Calculated properties

| formula | symmetry | case | functional | remark | result | observed |
|---|---|---|---|---|---|---|
| BaCaNiSbO₆ | F4̄3m | - | TPSS | - | density of states within about 0.4 eV of the Fermi level 0.183 states/eV per atom | - |
| cobalt nickel gallium germanide CoNi₃Ga₄Ge₄ | I4̄2m | - | GGA-PBEsol | - | density of states within about 0.4 eV of the Fermi level 0.493 states/eV per atom | - |
| titanium tantalum niobium carbide TiTa₂NbC₄ | P4/mmm | Nb_Ta⁰ defect, 32-atom simulation cell | HSE | - | density of states within about 0.4 eV of the Fermi level 0.263 states/eV per atom | - |
| tin chromium molybdenum sulfide Sn₂CrMoS₈ | P3m1 | - | HSE | not the ground state | density of states within about 0.4 eV of the Fermi level 0.138 states/eV per atom; spin polarisation near the Fermi level 59.71 %; largest spin moment on one atom 2.962 μB | - |
| Ge₃Si₂C | P3m1 | uniaxial strain ε = -1.5% along [0001] | GFN1-xTB (tight binding) | - | density of states within about 0.4 eV of the Fermi level 0.200 states/eV per atom; energy relative to the unstrained cell 2.206 meV/atom; uniaxial stress, positive in tension -2.357 GPa | - |
| intermetallic Y₂Ni₂Al₃Ga | Cm | - | r²SCAN+rVV10 | - | density of states within about 0.4 eV of the Fermi level 0.405 states/eV per atom; energy of mixing from YNiGa2 and YNiAl2 in the Cmcm structure -0.568 meV/atom | - |
| AuInSb | F-43m | Bi substituting for Sb, 1 in 8 | r²SCAN+D3(BJ) | - | density of states within about 0.4 eV of the Fermi level 0.494 states/eV per atom | - |
| La₆Ge₃I₅ | P1̄ | Se_I defect (site 2 of 3), 1-in-10 replacement | HISS | - | density of states within about 0.4 eV of the Fermi level 0.151 states/eV per atom | - |
| intermetallic Hf₄Pd | I4/mmm | - | r²SCAN | - | density of states within about 0.4 eV of the Fermi level 0.936 states/eV per atom | - |
| PtIn2 | Fm-3m | Pd substituting for In, 1 in 16 | r²SCAN | doubtful | density of states within about 0.4 eV of the Fermi level 0.358 states/eV per atom | - |
| intermetallic Fe₂PtPdNi₈ | P4/mmm | V_Pd⁰ defect, 48-atom simulation cell | GGA-PBEsol | - | density of states within about 0.4 eV of the Fermi level 1.054 states/eV per atom; spin polarisation near the Fermi level -47.31 %; net spin moment of the cell 45.16 μB; largest spin moment on one atom 2.878 μB | - |
| ZrIrCo4 | F-43m | - | HSE | - | density of states within about 0.4 eV of the Fermi level 0.610 states/eV per atom; spin polarisation near the Fermi level -37.10 %; largest spin moment on one atom 2.171 μB | - |
| B19 TiPd | - | - | OFR2 | - | density of states within about 0.4 eV of the Fermi level 1.118 states/eV per atom | - |
| intermetallic Hf₆NbCr₂In₃ | Cmmm | - | r²SCAN | - | density of states within about 0.4 eV of the Fermi level 0.688 states/eV per atom; highest zone-centre vibration of the computed cell 229.2 cm⁻¹; energy of mixing from Hf2CrIn and Hf2NbIn in the P4/mmm structure 18.02 meV/atom | - |
| copper niobium oxide Cu₃Nb₂O₈ | P1̄ | - | vdW-DF-cx | not the ground state | density of states within about 0.4 eV of the Fermi level 0.533 states/eV per atom; largest spin moment on one atom 0.001 μB | ordered moment 0.89 μB (triclinic, polar helicoidal magnetic phase, powder, for Cu, 1.6 K) |
| Rh₆B₂Sn₃Bi₂ | P6̄2m | Pd_Rh defect, 1-in-12 replacement | GGA-PBEsol | - | density of states within about 0.4 eV of the Fermi level 0.442 states/eV per atom | - |
| Ba2IrAgN | P4/mmm | - | r²SCAN | - | density of states within about 0.4 eV of the Fermi level 0.378 states/eV per atom | - |
| Ga₆Al₂N₇P | P3m1 | - | r²SCAN+D3(BJ) | - | density of states within about 0.4 eV of the Fermi level 0.043 states/eV per atom | - |
| Ta2WMoSe8 | P-6m2 | +1.6% uniaxial strain along [11-20] | HSE06+D3(BJ) | - | density of states within about 0.4 eV of the Fermi level 0.271 states/eV per atom | - |
| neptunium sulfide NpS₂ | P4/nmm | P_S defect (8-fold site), 1-in-16 replacement | GGA-PBEsol | - | density of states within about 0.4 eV of the Fermi level 1.835 states/eV per atom; spin polarisation near the Fermi level 89.63 %; net spin moment of the cell 28.84 μB; largest spin moment on one atom 3.289 μB | - |
| VAu4 | C2/m | -2.4% biaxial strain in the (001) plane | optB86b-vdW | - | density of states within about 0.4 eV of the Fermi level 0.743 states/eV per atom; largest spin moment on one atom 1.902 μB | unstrained VAu4 (I4/m): ordered moment 1 μB (for V, pulsed-field magnetization) |
| molybdenum selenide MoSe₃ | P2₁/c | - | r²SCAN | - | density of states within about 0.4 eV of the Fermi level 0.414 states/eV per atom | - |
| intermetallic Ti₂FeAl₃ | P6₃/mmc | Mn_Fe defect, 25% Mn doping | r²SCAN | doubtful: the cells may be in different spin or electronic states, so their differences needn't come from the stated change | density of states within about 0.4 eV of the Fermi level 0.770 states/eV per atom; spin polarisation near the Fermi level 2.78 %; net spin moment of the cell 9.195 μB | - |
| hafnium molybdenum nitride HfMoN | P3m1 | P_N defect, 1-in-9 replacement | SCAN | - | density of states within about 0.4 eV of the Fermi level 0.404 states/eV per atom | - |
| intermetallic Au₃AgIn₃Bi₂ | C222₁ | - | OFR2 | - | density of states within about 0.4 eV of the Fermi level 0.370 states/eV per atom | - |
| Ru₂PdNi₃GeSi₂ | Amm2 | Amm2 ordered phase, 67% dissimilar pairs | GGA-PBEsol | - | density of states within about 0.4 eV of the Fermi level 0.593 states/eV per atom | - |
| lanthanum tantalum oxide LaTa₄O₁₂ | Im3̄m | - | r²SCAN+SOC | - | density of states within about 0.4 eV of the Fermi level 0.379 states/eV per atom | - |
| strontium gallium silicide SrGaSi | I4₁md | - | rev-vdW-DF2 | - | density of states within about 0.4 eV of the Fermi level 0.435 states/eV per atom | - |
| titanium niobium sulfide TiNb₃S₈ | P3̄m1 | - | LDA | - | density of states within about 0.4 eV of the Fermi level 0.521 states/eV per atom | - |
| lead cadmium tin telluride Pb₂CdSnTe₄ | P4mm | P4mm ordered phase, 29% dissimilar pairs | r²SCAN | doubtful | density of states within about 0.4 eV of the Fermi level 0.139 states/eV per atom | - |
| intermetallic Y₃Co₇Pt₂ | R3̄m | - | HSE | - | density of states within about 0.4 eV of the Fermi level 0.348 states/eV per atom; spin polarisation near the Fermi level 2.86 %; largest spin moment on one atom 2.104 μB | - |
| Cu4SiGeTe6 | Cm | -1.6% biaxial strain in the (100) plane | r²SCAN | - | density of states within about 0.4 eV of the Fermi level 0.206 states/eV per atom; energy relative to the unstrained cell 4.888 meV/atom; mean in-plane stress, positive in tension -1.921 GPa | - |